Sc5Zr3 [Pmn21] / r²SCAN / nearest neighbours (Sc–Zr) 3.16 Å / nearest neighbours (Zr–Zr) 3.16 Å / nearest neighbours (Sc–Sc) 3.17 Å
Sr2Sb2O2Te3 [C2/m] / r²SCAN+rVV10 / field gradient Vzz (Sr) 5.00 ×10²¹ V/m² / field gradient's asymmetry (Sr) 0.63 / quadrupole coupling size (Sr) 36.8 MHz / highest NQR line (Sr) 5.94 MHz / field gradient Vzz (Sb) -11.2 ×10²¹ V/m² / field gradient's asymmetry (Sb) 0.33
YPdAl5 [P4/mmm], +0.5% uniaxial strain along [100] / HISS+SOC / calculated band gap 0.00 eV
chalcocyanite (copper sulfate), at 600 K / r²SCAN / lattice thermal conductivity within one 100 nm grain (a) 1.6 W/(m K) / lattice thermal conductivity within one 100 nm grain (b) 1.4 W/(m K) / lattice thermal conductivity within one 100 nm grain (c) 1.2 W/(m K)
Pt2NiAl [P4/mmm] / r²SCAN / volume 13.5 Å³ per atom
substitutional S at the Al(001)/Si(001) interface, on the Si site, 1.69×10¹⁴ per cm² / HSE (remark: a lone dopant may differ; an idealized interface; the same calculation in r2SCAN failed its lab check) / shift of the electron barrier (doped less clean) -0.48 eV
Fm-3m Au(111) on P21/m HfS3(001), fit 2 / r²SCAN+rVV10 (remark: this method failed a lab check: work of separation) / work of separation 0.562 J/m²
NbW2Au3 [P4/mmm], on the lattice of NbW2Ir3 / r²SCAN+SOC / density of states within about 0.2 eV of the Fermi level 0.882 states/eV per atom
HfNb2Al [P4/mmm] / r²SCAN / formation energy -0.20 eV per atom
LiCl [P63mc] / HSE / volume 20.6 Å³ per atom [lab value: LiCl (Fm-3m): volume 17.00 Å³/atom (diffraction)]
TlSbP2Se6 [P21] / r²SCAN+rVV10 / elastic constant (C11) 37.7 GPa / elastic constant (C12) 15.7 GPa / elastic constant (C13) 15.2 GPa / elastic constant (C22) 24.1 GPa / elastic constant (C23) 19.1 GPa / elastic constant (C33) 33.2 GPa
Tm4Si2O7S3 [I41/amd] / HSE (remark: 4f levels left out) / calculated band gap 3.65 eV
BeNi2Si [P4/mmm] / vdW-DF2 (remark: without LO-TO splitting) / highest zone-center phonon frequency 377 cm⁻¹
Li3MnFeO6 [C2] / r²SCAN+U / hole mass (at 4° from [10−1]) 2.7 m_e / hole mass (along b) 3.5 m_e / hole mass (at 6° from [101]) 5.1 m_e
MoMn2GeN [P4/mbm] / r²SCAN (remark: metallic, and in good metals electrons carry most of the heat) / bulk over shear modulus 2.05 / longitudinal sound speed 5.60 km/s / transverse sound speed 3.04 km/s / mean sound speed 3.40 km/s / Debye temperature 436 K / minimum lattice thermal conductivity 1.2 W/(m K)
Ag2Au7 [P-31m] / r²SCAN (remark: metallic, and in good metals electrons carry most of the heat) / bulk over shear modulus 6.22 / longitudinal sound speed 3.21 km/s / transverse sound speed 1.17 km/s / mean sound speed 1.32 km/s / Debye temperature 152 K / minimum lattice thermal conductivity 0.46 W/(m K)
TiSn3O8 [Immm], at 600 K / r²SCAN / cubic forces at classical thermal displacements percent of harmonic 20 / four phonon percent of heat carrying phonons scattering 8 / tunnelling percent of conductivity 7
Mg8Ir2Au (010) surface [C2/m], outermost layer Mg8Ir2Au, subsurface Mg8Ir2Au / r²SCAN / outer atoms move out from slab middle (Ir) -0.18 Å / outer atoms move out from slab middle (Au) -0.39 Å
K2Cu2MgSe4 [C2/m] / r²SCAN / states at the Fermi level per eV per atom of its element (Cu 3d) 0.79 / states at the Fermi level per eV per atom of its element (Se 4p) 1.01
Ba3Sr3Sb2N2 [P63/mmc] / r²SCAN+rVV10 / volume 30.0 Å³ per atom
Cu2MgSn3S8 [R-3m], at 300 K / r²SCAN / lattice thermal conductivity 1.9 W/(m K) / isotopically pure lattice thermal conductivity 1.9 W/(m K) / lattice thermal conductivity in 100 nm grains 1.1 W/(m K) / lattice thermal diffusivity 1.0 mm²/s / isochoric heat capacity 1.85 MJ/(m³ K) / heat capacity weighted anharmonic linewidth percent of frequency 6.1
CaGeSi4 [P-3m1] / r²SCAN / bulk modulus 74 GPa
LaIn8 [I4/mmm] / r²SCAN / field gradient Vzz (La) -0.07 ×10²¹ V/m² / field gradient's asymmetry (La) 0.00 / quadrupole coupling size (La) 0.346 MHz / highest NQR line (La) 0.074 MHz
In2AlGaS4 [P1] / PET-OMat-S (machine-learned potential) / volume 26.8 Å³ per atom
NaSr4B3N6 [Im-3m] / r²SCAN / volume 15.3 Å³ per atom [lab value: volume 15.48 Å³/atom (diffraction)]
Mg3Y4Ag [P4/mmm] / GGA-PBEsol / volume 25.5 Å³ per atom
Zn8TeSe7 [F-43m], p-type conduction / r²SCAN with spin–orbit coupling / Seebeck coefficient at 300 K (doping 1e+18 per cm³) 487 μV/K / Seebeck coefficient at 300 K (doping 1e+19 per cm³) 292 μV/K / Seebeck coefficient at 300 K (doping 1e+20 per cm³) 122 μV/K / Seebeck coefficient at 300 K (doping 1e+21 per cm³) 40 μV/K
Nb9Ni4Ge [I4/mcm] / r²SCAN / states at the Fermi level per eV per atom of its element (Nb 4d) 0.95 / states at the Fermi level per eV per atom of its element (Ni 3d) 0.79 / states at the Fermi level per eV per atom of its element (Ge 4s) 0.023 / states at the Fermi level per eV per atom of its element (Ge 4p) 0.077
PdGa3Sn [P21/m], 119Sn Mössbauer spectrum / r²SCAN / isomer shift against CaSnO3 or SnO2 (Sn) 2.59 mm/s / quadrupole splitting (Sn) -0.63 mm/s / field gradient Vzz (Sn) 7.42 ×10²¹ V/m² / field gradient's asymmetry (Sn) 0.37
Ag8NbP7N16 [P-4] / r²SCANh / density 6.33 g/cm³
La4Pd3Au [Pmm2] / r²SCAN / shear modulus 16.3 GPa / Young's modulus 45.4 GPa / Poisson ratio 0.39 / density 8.49 g/cm³ / hydrostatic bulk modulus 69.8 GPa / universal anisotropy index 0.73
calciotantite (CaTa4O11), neutral V_O, site 4f at 1/3 2/3 0.03, O-rich / r²SCAN / formation energy 5.06 eV